Laboratory data

Sb2V (CuAl2 type, I4/mcm, 12 atoms per cell) was studied experimentally, and its volume of the unit cell equals 242.1 Å³.
As measured, EuTiO3 (perovskite type, Pm-3m, Z = 1) is found to have a volume of the unit cell of 59.18 Å³.
As measured, B4PbO7 (Pmn21, 24 atoms per cell, 293 K, diffraction) is found to have a volume of the unit cell of 206 Å³.
Mg3La (DO3, Fm-3m, 16 atoms per cell) was studied experimentally, and its volume of the unit cell equals 420.2 Å³.
As measured, OsTi (B2, Pm-3m, 2 atoms per cell) is found to have a volume of the unit cell of 29.13 Å³.
K3NaFeCl6 (rinneite, R-3c, hexagonal axes, 66 atoms per cell) was studied experimentally, and its volume of the unit cell equals 1706 Å³.
As measured, C8H9N (P-1, Z = 2, 300 K, diffraction) is found to have a volume of the unit cell of 332 Å³.
As measured, PdSe (P42/mbc, Z = 24) is found to have a volume of the unit cell of 936 Å³.
As measured, CaTe (NaCl type, Fm-3m, 8 atoms per cell, 298 K) is found to have a volume of the unit cell of 256.8 Å³.
As measured, TmInAu (Fe2P type, P-62m, Z = 3, X-ray powder diffraction) is found to have a volume of the unit cell of 194.6 Å³.
ErSi3Ni (Cmmm, Z = 4, 295 K, diffraction) was studied experimentally, and its volume of the unit cell equals 322.4 Å³.
As measured, Cu2ZnSnS4 (I-4, 16 atoms per cell, 295 K, neutron powder Rietveld refinement) is found to have a volume of the unit cell of 319.6 Å³.
NiSnRh2 (Fm-3m, Z = 4, diffraction) was studied experimentally, and its volume of the unit cell equals 231 Å³.
As measured, Cr3GaN (Pm-3m, Z = 1, powder) is found to have a volume of the unit cell of 58.41 Å³.
As measured, HoMn2 (Fd-3m, 24 atoms per cell, diffraction) is found to have a volume of the unit cell of 415.1 Å³.
As measured, RbAgSe4 (P212121, 24 atoms per cell) is found to have a volume of the unit cell of 696.7 Å³.
As measured, TaB2 (AlB2 type, P6/mmm, Z = 1) is found to have a volume of the unit cell of 26.82 Å³.
Ni3N (hexagonal, P6322, 8 atoms per cell) was studied experimentally, and its volume of the unit cell equals 79.31 Å³.
As measured, KH6C3PO7 (P212121, 72 atoms per cell, 297 K, diffraction) is found to have a volume of the unit cell of 805.1 Å³.
SrHfF6 (Cmme, 32 atoms per cell, single crystal, 301 K, single-crystal X-ray diffraction) was studied experimentally, and its volume of the unit cell equals 435.6 Å³.
As measured, Ba5As3ClO12 (P63/m, 42 atoms per cell, 298 K, diffraction) is found to have a volume of the unit cell of 747 Å³.
Hg2Br2 (calomel type (D3_1), I4/mmm, Z = 2) was studied experimentally, and its volume of the unit cell equals 240.4 Å³.
As measured, KBC4O8 (Cmcm, 56 atoms per cell, 295 K, diffraction) is found to have a volume of the unit cell of 743.8 Å³.
TlGaTe2 (TlSe type, I4/mcm, Z = 4, 298 K, X-ray powder diffraction) was studied experimentally, and its volume of the unit cell equals 487.4 Å³.
H7SIO10 (P-1, 38 atoms per cell, diffraction) was studied experimentally, and its volume of the unit cell equals 393.6 Å³.
RbNaSnF6 (Pbcn, 72 atoms per cell, diffraction) was studied experimentally, and its volume of the unit cell equals 1173 Å³.
Ca (α, fcc, Fm-3m, 4 atoms per cell, 291 K) was studied experimentally, and its volume of the unit cell equals 175 Å³.
CaMg(CO3)2 (dolomite, R-3, hexagonal axes, 30 atoms per cell) was studied experimentally, and its volume of the unit cell equals 319.3 Å³.
LuN (NaCl type, Fm-3m, 8 atoms per cell) was studied experimentally, and its volume of the unit cell equals 107.4 Å³.
NiAs (NiAs type, P63/mmc, 4 atoms per cell, composition may deviate from nominal) was studied experimentally, and its volume of the unit cell equals 56.77 Å³.
As measured, CaV3O7 (Pnma, Z = 4, 212 K, diffraction) is found to have a volume of the unit cell of 572.2 Å³.
SiO2 (α-quartz, P3121, Z = 3, 300 K) was studied experimentally, and its volume of the unit cell equals 113.1 Å³.